First-principles data

Compound  Space group  System  Theory  Remark  Result  experimental value
MoPt₄  I4/m  +0.5% biaxial strain in the (001) plane  SCAN  -  density of states within about 0.2 eV of the Fermi level 0.930 states/eV per atom  -
Nb4VRu  P4/mmm  -  SCAN  -  density of states within about 0.2 eV of the Fermi level 0.876 states/eV per atom  -
D022 NbPd₃  -  -1% biaxial strain in the (110) plane  HSE06  -  density of states within about 0.2 eV of the Fermi level 0.328 states/eV per atom; mean Fermi velocity 6.016 10⁵ m/s; energy relative to the unstrained cell 3.770 meV/atom; mean in-plane stress, positive in tension -4.061 GPa  -
Ti₃Ag  P4/nmm  -  r2SCAN  -  density of states within about 0.2 eV of the Fermi level 1.095 states/eV per atom  -
Ca₂Ni₃As  R3̄m  +2.4% shear strain between [0001] and [11-20]  r2SCAN  -  density of states within about 0.2 eV of the Fermi level 0.539 states/eV per atom; energy relative to the unstrained cell 0.964 meV/atom; shear stress 0.793 GPa  -
HgSn₄Se₅  R3̄m  -  rMS-RPBEl  -  density of states within about 0.2 eV of the Fermi level 0.112 states/eV per atom  -
Hf₃Pt₂NiAl₃  P6̄2m  +2.4% uniaxial strain along [0001]  HSEsol  -  density of states within about 0.2 eV of the Fermi level 0.286 states/eV per atom  -
Sr2TaO4  I4/mmm  -  MS-B86bl  -  density of states within about 0.2 eV of the Fermi level 0.373 states/eV per atom  -
full-Heusler TiCo₂Sn  -  -  LDA  -  density of states within about 0.2 eV of the Fermi level 0.834 states/eV per atom; mean Fermi velocity 1.945 10⁵ m/s; spin polarisation near the Fermi level -15.23 %; largest spin moment on one atom 0.825 μB  ordered moment = 1.03 μB (for Co, Moment per Co)
VIr3  P63/mmc  -  r²SCAN+SOC  doubtful  density of states within about 0.2 eV of the Fermi level 0.365 states/eV per atom  -
HfZrSnTe₆  P3m1  -  r2SCAN  -  density of states within about 0.2 eV of the Fermi level 0.208 states/eV per atom  -
Mg₂La₂Cu₂Si₃Ge  C2  -  vdW-DF2  -  density of states within about 0.2 eV of the Fermi level 0.462 states/eV per atom  -
Ta3W2Mo3  Immm  +2.4% uniaxial strain along [010]  LDA  -  density of states within about 0.2 eV of the Fermi level 0.475 states/eV per atom  -
Ti₃Rh₂Pd  P4/mmm  -  rMS-RPBEl  -  density of states within about 0.2 eV of the Fermi level 1.242 states/eV per atom  -
MnAg₂Sn  Fm3̄m  on the lattice of MnPd2Sn  OFR2  -  density of states within about 0.2 eV of the Fermi level 0.314 states/eV per atom; mean Fermi velocity 7.638 10⁵ m/s; spin polarisation near the Fermi level -31.31 %; largest spin moment on one atom 3.833 μB  -
Ba2Ag  I4/mmm  -  LDA  -  density of states within about 0.2 eV of the Fermi level 0.865 states/eV per atom; mean Fermi velocity 4.075 10⁵ m/s  -
Fe2P-type Pt₂Ge  -  -  HISS+SOC  -  density of states within about 0.2 eV of the Fermi level 0.173 states/eV per atom  -
Ba₅Ga  P4/mmm  -  HISS  -  density of states within about 0.2 eV of the Fermi level 1.204 states/eV per atom  -
Ti₂AlN MAX phase  -  +0.5% biaxial strain in the (0001) plane  r²SCAN+D3(BJ)  -  density of states within about 0.2 eV of the Fermi level 0.446 states/eV per atom; energy relative to the unstrained cell 0.702 meV/atom; mean in-plane stress, positive in tension 1.784 GPa  -
AuCu2  I41/amd  (001) surface, 23.0 Å film  PBEsol  -  density of states within about 0.2 eV of the Fermi level 0.308 states/eV per atom  -
SrCaInN  Cmcm  -  HSE06  -  density of states within about 0.2 eV of the Fermi level 0.228 states/eV per atom  -
CaCo₂Sn₂  I4/mmm  -  r2SCAN  -  density of states within about 0.2 eV of the Fermi level 0.477 states/eV per atom; shear modulus (Hill average) 40.45 GPa; Young's modulus (Hill average) 104.9 GPa; elastic constant C11 139.3 GPa; elastic constant C12 56.06 GPa; elastic constant C13 61.67 GPa  -
Cu₃Sn  P6₃/mmc  +0.75% shear strain between [1-100] and [11-20]  AM05  doubtful  density of states within about 0.2 eV of the Fermi level 0.287 states/eV per atom  -
anti-CdI2-type tantalum hemicarbide  -  +3.6% shear strain between [11-20] and [1-100]  PBEsol  -  density of states within about 0.2 eV of the Fermi level 0.240 states/eV per atom; energy relative to the unstrained cell 9.108 meV/atom; shear stress 5.846 GPa  -
La2Au3Al4Ge  P-4m2  -2% uniaxial strain along [100]  r2SCAN  -  density of states within about 0.2 eV of the Fermi level 0.357 states/eV per atom; energy relative to the unstrained cell 2.532 meV/atom; uniaxial stress, positive in tension -2.130 GPa  -
vanadium disulfide (VS₂)  P6₃mc  -  PBEsol+SOC  -  density of states within about 0.2 eV of the Fermi level 0.611 states/eV per atom; largest spin moment on one atom 0.521 μB; largest orbital moment on one atom, in size 0.006 μB  -
V₁₀Mn(100) surface  C2/m  6.9 Å film  r²SCAN+rVV10  -  density of states within about 0.2 eV of the Fermi level 1.241 states/eV per atom  -
NbRuMo₂  F4̄3m  -  LAK  -  density of states within about 0.2 eV of the Fermi level 0.878 states/eV per atom  -
CrIr  P4/mmm  -  HSE06  -  density of states within about 0.2 eV of the Fermi level 0.428 states/eV per atom; mean Fermi velocity 7.897 10⁵ m/s  -
CaAu₂GaGe  I4mm  on the lattice of CaRh2GaGe  r²SCAN+D3(BJ)  -  density of states within about 0.2 eV of the Fermi level 0.377 states/eV per atom  -
LaNi₄Co  Cmmm  -  r2SCAN  -  density of states within about 0.2 eV of the Fermi level 0.713 states/eV per atom; spin polarisation near the Fermi level -56.43 %; largest spin moment on one atom 1.778 μB  -
Lu2PdAl6  P-3m1  -  optB88-vdW  -  density of states within about 0.2 eV of the Fermi level 0.450 states/eV per atom  -